Computed values

Experimentally, NiSi (Pnma) has a Sommerfeld coefficient of 1.73 mJ/(mol K²). According to r2SCAN with the coupling to phonons, B2 nickel monosilicide has a Sommerfeld constant from r2SCAN with any spin-orbit coupling correction included of 1.48 mJ/(mol K²).
When Zr5Sn3 (P63/mcm) is measured, the Sommerfeld coefficient is 14 mJ/(mol K²) (from the heat capacity, on a polycrystal). According to Eliashberg theory (on r2SCAN's linear response, with PBEsol's spin-orbit correction), Zr5Sn3 [P63/mcm] has a Sommerfeld constant from r2SCAN with any spin-orbit coupling correction included of 10.53 mJ/(mol K²), an anisotropic Eliashberg Tc with the r2SCAN functional (incl. SOC correction, if any) of 0.0 K, an electron-phonon coupling strength of 0.28, a Tc from the isotropic Eliashberg equations using r2SCAN with any SOC correction applied of 0.0 K, a product λ⟨ω²⟩ of EPC constant and mean square phonon frequency in r2SCAN, with any SOC correction of 75 meV² and a logarithmic average phonon frequency ω_log of 14.1 meV.
Experiment gives YRu3B2 (P6/mmm) a Sommerfeld coefficient of 14.88 mJ/(mol K²) (at a low temperature, from the heat capacity, on a polycrystal). At the r2SCAN with the coupling to phonons level, YRu₃B₂ [P6/mmm, hexagonal] (spin-orbit: if heavy) shows a Sommerfeld constant from r2SCAN with any spin-orbit coupling correction included of 13.76 mJ/(mol K²).
Experimentally, LaAl2 (Fd-3m) has a Sommerfeld coefficient of 11.01 mJ/(mol K²) (from the low-temperature heat capacity, on a polycrystal). According to r2SCAN with the coupling to phonons, cubic Laves phase lanthanum dialuminide [Fd3̄m, cubic] has a Sommerfeld constant from r2SCAN with any spin-orbit coupling correction included of 6.97 mJ/(mol K²).
Measurements on Ta (Im-3m) find a Sommerfeld coefficient of 6.15 mJ/(mol K²) and an electron–phonon coupling constant of 0.69 (empirical, from tunnelling, Tc and specific heat). At the Eliashberg theory (on r2SCAN's linear response, with PBEsol's spin-orbit correction) level, Ta [Im-3m] shows a Sommerfeld constant from r2SCAN with any spin-orbit coupling correction included of 5.96 mJ/(mol K²), an anisotropic Eliashberg Tc with the r2SCAN functional (incl. SOC correction, if any) of 8.9 K, an electron-phonon coupling strength of 1.02, a Tc from the isotropic Eliashberg equations using r2SCAN with any SOC correction applied of 8.6 K, a spread of the SC gap Δ(k) over the FS (r2SCAN, incl. any SOC correction) of 27 % and a clean-limit λL (r2SCAN, SOC-corrected where applicable) of 32 nm.
In experiments on LaSi2 (ThSi2 type, I41/amd), the Sommerfeld coefficient is 6 mJ/(mol K²) (polycrystal). At the r2SCAN with the coupling to phonons level, lanthanum disilicide [P4₂/mmc, tetragonal] shows a Sommerfeld constant from r2SCAN with any spin-orbit coupling correction included of 5.88 mJ/(mol K²).
Experimentally, ZrN (Fm-3m) has a Sommerfeld coefficient of 2.66 mJ/(mol K²) (B1, low-temperature specific heat). At the r2SCAN with the coupling to phonons level, rock-salt ZrN [Fm-3m] (spin-orbit: if heavy) shows a Sommerfeld constant from r2SCAN with any spin-orbit coupling correction included of 2.82 mJ/(mol K²).
In experiments on Pt (Fm-3m), the Sommerfeld coefficient is 6.8 mJ/(mol K²) (low-temperature calorimetry). According to Eliashberg theory (on r2SCAN's linear response, with PBEsol's spin-orbit correction), platinum has a Sommerfeld constant from r2SCAN with any spin-orbit coupling correction included of 6.33 mJ/(mol K²), an anisotropic Eliashberg Tc with the r2SCAN functional (incl. SOC correction, if any) of 1.8 K, a r2SCAN electron-phonon coupling constant λ including any spin-orbit correction of 0.57, a Tc from the isotropic Eliashberg equations using r2SCAN with any SOC correction applied of 1.4 K, a clean-limit λL (r2SCAN, SOC-corrected where applicable) of 33 nm and a ξ0 (clean limit, r2SCAN + any SOC correction) of 270 nm.
Measurements on NbGe2 (P6222) find a Sommerfeld coefficient of 7.35 mJ/(mol K²) (by heat capacity, on a single crystal). At the r2SCAN with the coupling to phonons level, niobium digermanide [Fddd, orthorhombic] (spin-orbit: if heavy) shows a Sommerfeld constant from r2SCAN with any spin-orbit coupling correction included of 3.55 mJ/(mol K²).
In the lab, LaRhSn (P-62m) shows a Sommerfeld coefficient of 11.16 mJ/(mol K²) (from the heat capacity, on a single crystal). According to Eliashberg theory (on r2SCAN's linear response, with PBEsol's spin-orbit correction), LaRhSn [P6̄2m, hexagonal] has a Sommerfeld constant from r2SCAN with any spin-orbit coupling correction included of 13.72 mJ/(mol K²), an anisotropic Eliashberg Tc with the r2SCAN functional (incl. SOC correction, if any) of 7.2 K, a r2SCAN electron-phonon coupling constant λ including any spin-orbit correction of 0.95, a Tc from the isotropic Eliashberg equations using r2SCAN with any SOC correction applied of 6.6 K, a spread of the SC gap Δ(k) over the FS (r2SCAN, incl. any SOC correction) of 29 % and a clean-limit λL (r2SCAN, SOC-corrected where applicable) of 105 nm.